* monoclinic hafnium(IV) oxide (P2$_{1}$/c, #14), Y–Zr defect pair (Y$_\text{Hf}$–Zr$_\text{Hf}$): DFT-r2SCAN lowest energy found relative to the nearest pair (charge -1, 4.54 Å apart) 0.01 eV
* benitoite-type SnBaSi3O9, Si vacancy (V_Si), at the chemical potential limit most favorable to the defect: r2SCAN with HSE06 band edges formation energy with Fermi level at valence band top (charge -4) 21.22 eV
* PuMgF$_{6}$ (Fm$\bar{3}$m, #225): DFT-r2SCAN magnetisation 0.33 T
* Fe$_{3}$Nb (Pm$\bar{3}$m, #221): DFT-PBEsol computed band gap 0.00 eV
* InYSe$_{3}$ (P3m1, #156), T/K = 600: r2SCAN+rVV10 median free path (heat carriers) 18 nm, median speed (heat carriers) 1.7 km/s, median lifetime (heat carriers) 9.8 ps
* Cu3WO6 (Pa-3): DFT-HSE06 volume 11.8 Å³ per atom [experiment: volume = 11.75 Å³/atom (diffraction)]
* La4BiPTe2 (P2/m): r2SCAN+rVV10 mean Bader charge (La) 1.57 e, mean Bader charge (Bi) -1.60 e, mean Bader charge (P) -1.90 e, mean Bader charge (Te) -1.38 e
* Ga$_{2}$RhNiCo$_{2}$Mn$_{2}$ (P$\bar{4}$m2, #115): r2SCAN with spin–orbit coupling spin magnetisation 1.12 T
* NaIF (I4/mmm, #139): DFT-PBEsol formation energy -1.68 eV per atom
* W5Rh (P4/mmm): SevenNet-0 (machine-learned potential) (remark: without LO-TO splitting) highest zone-center phonon frequency 168 cm⁻¹
* C$_{12}$H$_{10}$Cl$_{2}$ZnN$_{2}$O$_{4}$ (P$\bar{1}$, #2): HSE06+D3 lattice constant a 3.609 Å, lattice constant b 6.588 Å, lattice constant c 14.02 Å, density 1.951 g/cm³, mean distance to the nearest neighbour 1.253 Å, shortest distance from O to its first shell of neighbours 1.015 Å
* GaBiGeO$_{5}$ (C2/c, #15): DFT-r2SCAN electron mass (at 3° from [101]) 0.50 m_e, electron mass (at 6° from [10−1]) 1.5 m_e, electron mass (along b) 1.9 m_e
* (10$\bar{1}$1) hexagonal lanthanum trihydroxide surface (P6$_{3}$/m, #176), top layer half a layer of H, then O, half a layer of H and O: DFT-r2SCAN tensile surface stress averaged over directions 0.9 N/m
* Fe2TiSi (Fm-3m), P on Si's site, in the growth that favours it most: r2SCAN with HSE06 band edges formation energy with Fermi level in mid gap 1.50 eV
* magnesium selenide (MgSe) (R3m, #160): r2SCAN+rVV10 electron mass (in the ab plane) 0.22 m_e, electron mass (along c) 0.22 m_e
* Rb4Tb3BiS8 (R-3m): DFT-HSE06 (remark: 4f levels left out) computed band gap with spin-orbit coupling 2.97 eV
* Ga$_{3}$RuBa (Pm$\bar{3}$m, #221): DFT-r2SCAN permittivity at 633 nm (ε1) 13, permittivity at 633 nm (ε2) 14
* Zn3Mo2O9 (P21/m): r2SCAN+U computed least direct gap 3.40 eV
* AlInCu$_{2}$Te$_{4}$ (I$\bar{4}$, #82), T/K = 300: r2SCAN+rVV10 lattice thermal conductivity within one 100 nm grain (a) 3.7 W/(m K), lattice thermal conductivity within one 100 nm grain (b) 3.7 W/(m K), lattice thermal conductivity within one 100 nm grain (c) 3.0 W/(m K)
* Sn$_{4}$Ni$_{8}$CaSr (I422, #97), (110) plane strained biaxially by +0.8%: DFT-r2SCAN volume 16.7 Å³ per atom
* delta-gadolinium disilicate (Pnma, #62): DFT-r2SCAN vibrational free energy (50 K) 81 meV/atom, vibrational free energy (100 K) 80 meV/atom, vibrational free energy (200 K) 71 meV/atom, vibrational free energy (298 K) 55 meV/atom, vibrational free energy (600 K) -25 meV/atom, vibrational free energy (1000 K) -185 meV/atom
* AlNbW$_{2}$ (P4$_{2}$/mmc, #131): DFT-PBEsol (remark: without LO-TO splitting) highest zone-center phonon frequency 346 cm⁻¹
* AuCaAs (P6$_{3}$/mmc, #194): r2SCAN with spin–orbit coupling (remark: The undoped crystal's own electrons and holes change the coefficient by 10 μV/K or more up to 10²⁰ per cm³ at 300 K, up to 10²⁰ at 600 K and up to 10²⁰ at 900 K, and the second set's often at heavier doping and lower temperature too. Those values hang on the overlap, and on giving electrons and holes the same relaxation time. r2SCAN can close a real gap) undoped conductivity over relaxation time (300 K) 25 ×10¹⁸ per Ω m s, undoped conductivity over relaxation time (600 K) 28 ×10¹⁸ per Ω m s, undoped conductivity over relaxation time (900 K) 32 ×10¹⁸ per Ω m s
* C$_{28}$H$_{32}$Br$_{2}$CuN$_{8}$O$_{2}$ (P$\bar{1}$, #2): r2SCAN+rVV10 energy above hull 187 meV/atom, cohesive energy 4.81 eV/atom, density 1.72 g/cm³